Computed values

A Si_As center in chalcopyrite magnesium silicon arsenide [#122] (at the chemical potential limit most favorable to the defect) was studied in r2SCAN with HSE06 band edges, where its formation energy with Fermi level at valence band top (charge +1) equals 1.62 eV, its formation energy with Fermi level at valence band top (charge 0) equals 1.70 eV and its formation energy with Fermi level at valence band top (charge -1) equals 2.49 eV.
anhydrous chrome alum [#147] was studied in r2SCAN+U, where its energy above hull equals 0.0 meV/atom and its density equals 2.97 g/cm³.
Ga3Sr3SbSi2O14 [#150] was studied in r2SCAN meta-GGA, where its thermal pressure at 300 K (a) equals 1.9 MPa/K, its thermal pressure at 300 K (b) equals 1.9 MPa/K and its thermal pressure at 300 K (c) equals 2.3 MPa/K.
Re2SSeTe2 [P-1] was studied in HSE06+D3(BJ), where its calculated smallest direct gap equals 1.372 eV and its hole mass (harmonic mean over directions) equals 0.534 m_e.
Within HSE06 hybrid DFT, an Ag_Mg center in B4 magnesium selenide (1/24 substitution) is found to have a calculated widest gap near the Fermi level of 2.576 eV, a calculated gap between filled and empty levels of 0.688 eV, a net spin moment of the cell of 1 μB and a largest spin moment on one atom of 0.344 μB. Experimentally, undoped MgSe (zinc blende, F-43m) has a band gap of 4.05 eV (300 K).
Within SevenNet-l3i5 (machine-learned potential), ZrSr2O3F2 [#129] is found to have a lowest optical phonon at the zone centre (negative if imaginary) of -41.78 cm⁻¹.
Cs3SrAs2O6 [P-3m1] was studied in r2SCAN meta-GGA, where its net moment equals 0.1 μB/atom.
Sn2PdRuNb2 [#122] was studied in r2SCAN meta-GGA, where its elastic constant (C11) equals 240 GPa, its elastic constant (C12) equals 121 GPa, its elastic constant (C13) equals 121 GPa, its elastic constant (C33) equals 244 GPa, its elastic constant (C44) equals 69.3 GPa and its elastic constant (C66) equals 67.1 GPa.
AlInNa2S4 [#82] was studied in r2SCAN+rVV10 shifted to the HSE06 gap, where its refractive index at long wavelengths equals 2.05, its electronic permittivity equals 4.21, its refractive index at 589 nm equals 2.13, its birefringence at long wavelengths equals 0.048, its birefringence at 589 nm equals 0.047 and its Abbe number equals 19.
galena (lead sulphide) [#225] was studied in PET-OMAD, Reuss's bound at 300 K, on a structure that the potential relaxed and DFT didn't, where its bulk modulus equals 50 GPa. In the lab, it shows a bulk modulus of 59.3 GPa (galena).
RbErZnTe3 [Cmcm] (at 300 K) was studied in r2SCAN+rVV10, where its median free path (heat carriers) equals 17 nm, its median speed (heat carriers) equals 1.4 km/s and its median lifetime (heat carriers) equals 11 ps.
Within r2SCAN+rVV10, YSe2S [#63] is found to have a bulk modulus of 60 GPa.
vanadium trichloride [#2] was studied in HSE06 hybrid DFT, where its calculated band gap equals 2.9 eV. When VCl3 (R-3) is measured, the band gap is 2.08 eV (film, 1 layer, 4.3 K, scanning tunnelling spectroscopy).
Ti2CrPtN [P4/mmm] was studied in r2SCAN meta-GGA, where its permittivity at 633 nm (ε1) equals 6.9 and its permittivity at 633 nm (ε2) equals 20.
PtCoW2 [#47] was studied in MACE-MPA-0 (machine-learned potential), where its energy of formation equals -0.1 eV/atom.
K3SiF7 [P4/mbm] was studied in GW (G0W0@r2SCAN), where its calculated band gap equals 11.1 eV.
Within r2SCAN+rVV10, C8H6ClN3O2S4 [#2] is found to have an elastic constant (C44) of 7.6 GPa, an elastic constant (C55) of 5.8 GPa, an elastic constant (C66) of 8.1 GPa, an elastic constant (C14) of -1.6 GPa, an elastic constant (C15) of 0.2 GPa and an elastic constant (C16) of -1.3 GPa.
Within r2SCAN meta-GGA, AlRuCoSi [#47] is found to have a mean Bader basin volume (Co) of 13.5 Å³, a mean Bader basin volume (Ru) of 18.5 Å³, a mean Bader basin volume (Al) of 4.2 Å³ and a mean Bader basin volume (Si) of 11.0 Å³.
Within rev-vdW-DF2, Mg7Si4O16H2 [#5] is found to have an isotropic shear modulus of 89.5 GPa, an isotropic Young's modulus of 221 GPa and an isotropic Poisson's ratio of 0.232.
Mg3FeAl9Si5 [P-62m] was studied in r2SCAN meta-GGA, where its states at the Fermi level equals 0.21 per eV per atom.
Within r2SCAN+rVV10, Ce2PbBr8 [#12] is found to have a sizes of spin moments (with spin-orbit coupling, Ce) of 0.99 μB.
Within r2SCAN+rVV10 shifted to the HSE06 gap, SrTeSe2 [#1] is found to have a calculated onset above band gap of 0.29 eV, an onset of direct absorption at 10 per μm of 1.36 eV, a direct absorption at 589 nm of 35 per μm and an efficiency of an ideal solar cell 0.5 μm thick by direct absorption of 22.8 %.
Within r2SCAN with spin–orbit coupling, Tl2LaAcSe4 [P2/m] is found to have a r2SCAN gap with the coupling of 1.94 eV.
Within r2SCAN meta-GGA, Cs2Na2HgP2 [R-3m] (remark: without LO-TO splitting) is found to have a top optical phonon of 337 cm-1.
La3GeN [P4/mbm] was studied in r2SCAN+rVV10, where its resistivity times mean free path along worst axis equals 24.7 ×10⁻¹⁶ Ω m² and its spin polarisation of current equals -2 %.
Within r2SCAN meta-GGA, NiNb3Si2 [#26] is found to have a volume of 15 Å³/atom.
A V_Si^{×} center (site 2 of 4) in TiSi2C3 [#8] (48-atom supercell, referenced to the pure elements) was studied in PET-OMat-S (machine-learned potential), where its defect formation energy equals 3.8 eV.
Within r2SCAN+rVV10, Ba3GeAs4 [#62] is found to have a bulk over shear modulus of 1.62, a longitudinal sound speed of 3.59 km/s, a transverse sound speed of 2.09 km/s, a mean sound speed of 2.32 km/s, a Debye temperature of 222 K and a minimum lattice thermal conductivity of 0.45 W/(m K).
Within r2SCAN meta-GGA, FrCm(SO4)2 [#147] is found to have a nearest neighbours (S–O) of 1.45 Å, a nearest neighbours (Cm–O) of 2.33 Å and a nearest neighbours (Fr–O) of 3.31 Å.
Within r2SCAN+rVV10, GdI4 [C2/m] is found to have a mean Bader charge (Gd) of 1.87 e and a mean Bader charge (I) of -0.47 e.
RaTiSeO6 [P312] (at 6 GPa) was studied in r2SCAN meta-GGA, where its lattice constant a equals 5.030 Å, its lattice constant c equals 5.738 Å, its density equals 5.928 g/cm³, its mean distance to the nearest neighbour equals 1.913 Å and its mean distance from the Ti site to its 6 nearest neighbours equals 1.948 Å.
Within r2SCAN meta-GGA, Ga3Sc7N2 [#65] is found to have a states at the Fermi level per eV per atom of its element (Sc 3d) of 0.61, a states at the Fermi level per eV per atom of its element (Ga 4s) of 0.011, a states at the Fermi level per eV per atom of its element (Ga 4p) of 0.14 and a states at the Fermi level per eV per atom of its element (N 2p) of 0.017.